With r²SCAN, we obtain for BiTiSbO6 (P312, #149) a root mean square atomic displacement (Bi, ∥ c, 298 K) of 0.085 angstrom, a root-mean-square displacement of bismuth perpendicular to the c axis at 298 K of 0.092 angstrom, a root mean square atomic displacement (Ti, ∥ c, 298 K) of 0.096 angstrom, a root-mean-square displacement of titanium perpendicular to the c axis at 298 K of 0.066 angstrom, a root mean square atomic displacement (Sb, ∥ c, 298 K) of 0.073 angstrom and a root-mean-square displacement of antimony perpendicular to the c axis at 298 K of 0.060 angstrom. With r²SCAN with spin–orbit coupling, we obtain for Cu2B2SeS3 (C2, #5) an undoped thermopower at 900 K with ∇T along the direction of best electrical conduction of -298 μV K⁻¹, a Seebeck coefficient α without doping (second most conductive axis, T = 900 K) of -543 μV K⁻¹ and a zero-doping Seebeck coefficient at 900 K in the third most conductive principal direction of -704 μV K⁻¹. Calculations on BaCuTe2S4 (I-42m, #121) with r²SCAN yield an intraband plasma frequency of 3.52 eV, a root-mean-square Fermi velocity of 5.15 ×10⁵ m/s, a product of electrical resistivity ρ and carrier mean free path λ of 21.8 ×10⁻¹⁶ Ω m², a plasma frequency along the direction where it is lowest of 1.96 eV, a maximum Drude plasma frequency of 4.08 eV and a resistivity–mean free path product along the best axis of 16.6 ×10⁻¹⁶ Ω m². Calculations on Ca12Au6Al (Im-3, #204) with r²SCAN yield a mean net atomic charge of Ca from Bader analysis of 1.25 e, a mean net atomic charge of Au from Bader analysis of -1.91 e and a mean net atomic charge of Al from Bader analysis of -3.56 e. Calculations on Bi2(SO4)3 (C2/c, #15) with r²SCAN yield a first-order pressure coefficient of the electronic gap of -464 meV/GPa, a computed volume deformation potential of the band gap aV of 4.35 eV, a computed hydrostatic deformation potential of the lowest direct gap (dE/d ln V) of 4.35 eV and a bulk modulus of 9.4 GPa. Calculations on Ca2V3O8 (C2/m) with r²SCAN+U yield a D_calc of 3.83 g/cm3 and a signed distance to the hull of all other phases (positive above) of 23 meV atom⁻¹. Calculations on ZnCl2 (I-42d, #122) (300 K) with r²SCAN+rVV10 yield a median mean free path Λ of thermal energy carriers of 10 nm, a median heat-carrier speed of 1.6 km s⁻¹ and a median phonon lifetime (heat-carrying modes) of 5.4 ps. With r²SCAN+U, we obtain for MgV3O8 (C2/c) a rigidity modulus of 46.1 GPa, a Young modulus of 121 GPa, a negative ratio of transverse to axial strain of 0.31, a D_calc of 3.41 g/cm3, a bulk modulus of 103 GPa and a universal anisotropy index A^U of 0.53. In experiments on MgV3O8 (orthorhombic), the density is 3.42 g/cm³ (from X-ray cell). With r²SCAN with spin–orbit coupling, we obtain for n-type carriers in CaAg2F8 (I422, #97) a thermopower S with 1e+18 carriers/cm³ at 300 K of -715 μV K⁻¹, a thermopower S with 1e+19 carriers/cm³ at 300 K of -517 μV K⁻¹, a thermopower S with 1e+20 carriers/cm³ at 300 K of -321 μV K⁻¹ and a thermopower S with 1e+21 carriers/cm³ at 300 K of -143 μV K⁻¹. With r²SCAN, we obtain for SrRhSn5 (P4/mmm) a Fermi-level DOS including spin-orbit effects of 0.28 per eV per atom. With HSE06, we obtain for MnAl2I2Br6 (C2/m, #12) a max abs(m) in Mn atomic spheres of 4.57 μB. Calculations on Co2SiO4 (Fd-3m, #227) with r²SCAN+U yield a rigidity modulus of 90.0 GPa, a Young modulus of 236 GPa, a negative ratio of transverse to axial strain of 0.31, a D_calc of 5.15 g/cm3, a bulk modulus of 212 GPa and a universal anisotropy index A^U of 0.01. In the lab, it shows a density of 5.173 g/cm³ (γ (spinel), 296 K, X-ray diffraction) and a bulk modulus of 206 GPa (spinel, pressure derivative assumed 4, static compression XRD). In the lab, Co2SiO4 (olivine, Pnma) shows a Poisson's ratio of 0.316 (single crystal, 298 K, Hill average of single-crystal constants, resonance). In the lab, Co2SiO4 (phase not stated) shows a shear modulus of 62 GPa (300 K, isotropic average). Calculations on olivine LiInGeO4 (300 K) with r²SCAN yield a 100 × F_cubic/F_harmonic at classical thermal displacements of 16, a percentage share of four-phonon interactions in the scattering of heat-conducting phonons of 14 and a coherence contribution to lattice thermal conductivity in percent of 14. With r²SCAN, we obtain for Zr4TlC3 (R-3m, #166) a computed bandgap of 0.00 eV. Calculations on SiC (Cm) (at 3 GPa) with GFN1-xTB (tight binding) (remark: without LO-TO splitting) yield a highest-frequency Γ mode without LO–TO splitting of 1028 cm⁻¹. When SiC (3C (zinc blende), F-43m) at ambient pressure is measured, the highest zone-centre phonon is 797.5 cm⁻¹ (292 K, FTIR reflectance). With r²SCAN, we obtain for BaPt2GaSn (P4/nmm, #129) a Ga quadrupolar coupling magnitude of 16.0 MHz, a position of the highest-frequency peak in the gallium NQR spectrum of 8.02 MHz and a Sn quadrupolar asymmetry parameter ηQ of 0.00.